Simulation summary

CrTiO8S (P1) was studied in r2SCAN+U, where its E_f equals -2.0 eV per atom.
Within r2SCAN+D3(BJ), Cu2YLaSe4 (P-3m1) is found to have an E_f of -1.3 eV per atom.
ScAu (Pm-3m) was studied in r2SCAN, where its E_f equals -0.9 eV per atom. In the lab, it shows a formation enthalpy of -152 kJ/mol.
Within PBEsol, FeNbTi (Imma) is found to have an E_f of -0.1 eV per atom.
Within BEEF-vdW, ZnHgCd2TeSe2S (Pm) is found to have an E_f of -0.5 eV per atom.
Within PBEsol, Ni5Ge (C2/m) is found to have an E_f of -0.2 eV per atom.
Within HSE06+D3(BJ), ZrHfSeTe5 (Pm) (remark: doubtful: it includes the strain energy of another functional's geometry) is found to have an E_f of -0.9 eV per atom.
Within r2SCAN+rVV10, calcite-type cadmium carbonate is found to have an E_f of -1.5 eV per atom. Experiment gives CdCO3 (R-3c) a formation enthalpy of -750.6 kJ/mol (otavite, 298 K).
ZnLiRbO2 (P3m1) was studied in r2SCAN, where its E_f equals -1.6 eV per atom.
In2MnPbI6 (R3) was studied in r2SCAN+U+rVV10, where its E_f equals -0.6 eV per atom.
YSc2AgO (P4/mmm) was studied in r2SCAN, where its E_f equals -1.4 eV per atom.
Within r2SCAN+rVV10, ScNd2Cs3Te6 (C2/m) is found to have an E_f of -1.6 eV per atom.
Within r2SCAN+rVV10, Cs2AgTaTe4 (C2) is found to have an E_f of -0.8 eV per atom.
AuPdRhV (P4mm) was studied in r2SCAN, where its E_f equals -0.2 eV per atom.
C13H10N4 (Cc) was studied in r2SCAN+rVV10, where its E_f equals 0.1 eV per atom.
Ga9Ru3Dy2 (Cmcm) was studied in r2SCAN, where its E_f equals -0.6 eV per atom.
Within PET-MAD-S 1.6 (machine-learned potential), BaSrLi2Sb2 (P-3m1) is found to have an E_f of -1.2 eV per atom.
Within MACE-MPA-0 (machine-learned potential), MnCa5Se6 (C2/m) is found to have an E_f of -1.7 eV per atom.
Within r2SCAN, PtNa2 (Fm-3m) is found to have an E_f of 0.0 eV per atom.
Au4CuPd5 (P4/mmm) was studied in r2SCAN, where its E_f equals -0.1 eV per atom.
Within PBEsol, magnesium bromide (P-3m1) is found to have an E_f of -1.5 eV per atom. Experimentally, it has a formation enthalpy of -1.788 eV/atom (CdI2 type, 298 K).
Within r2SCAN, Ga7Ag5Ca (Imm2) is found to have an E_f of -0.1 eV per atom.
Within AM05, Ga3PSb2 (Pmm2) (remark: doubtful: it includes the strain energy of another functional's geometry) is found to have an E_f of -0.2 eV per atom.
SnCdTeO6 (P312) was studied in r2SCAN, where its E_f equals -1.4 eV per atom.